At the DFT-PBEsol level, rhombohedral Al$_7$P$_2$As$_4$Sb (R3m, no. 160) (pressurized to 4 GPa) shows a cell volume per atom of 21.9 A^3/atom. According to DFT (r2SCAN), monoclinic Ba$_5$SrS$_2$Se$_4$ (C2/m, no. 12) has a cell volume per atom of 34.5 A^3/atom. According to MACE-MPA-0 (machine-learned potential), tetragonal W-Pd-Pt compound WPd$_2$Pt (I4/mmm, no. 139) ((001) in-plane biaxial strain of +4.5%) has a cell volume per atom of 15.8 A^3/atom. According to DFT (r2SCAN), tetragonal TlCuF$_3$ (thallium copper fluoride) (I4/mcm, no. 140) has a cell volume per atom of 14.4 A^3/atom. At the DFT (r2SCAN) level, cubic Rh$_2$Si (rhodium silicide) (Fm$\bar{3}$m, no. 225) shows a cell volume per atom of 14.4 A^3/atom. At the DFT (r2SCAN) level, triclinic Ag$_2$CuPO$_4$ (P1, no. 1) shows a cell volume per atom of 12.7 A^3/atom. According to r2SCAN+rVV10, triclinic (C$_6$H$_{10}$N$_2$)Br$_2$ (P$\bar{1}$, no. 2) has a cell volume per atom of 10.4 A^3/atom. Experiment gives it a volume of 10.66 Å³/atom (100 K, diffraction). According to BEEF-vdW, orthorhombic Sc$_2$AlN$_3$ (scandium aluminum nitride) (Immm, no. 71) (pressurized to 4 GPa) has a cell volume per atom of 10.4 A^3/atom.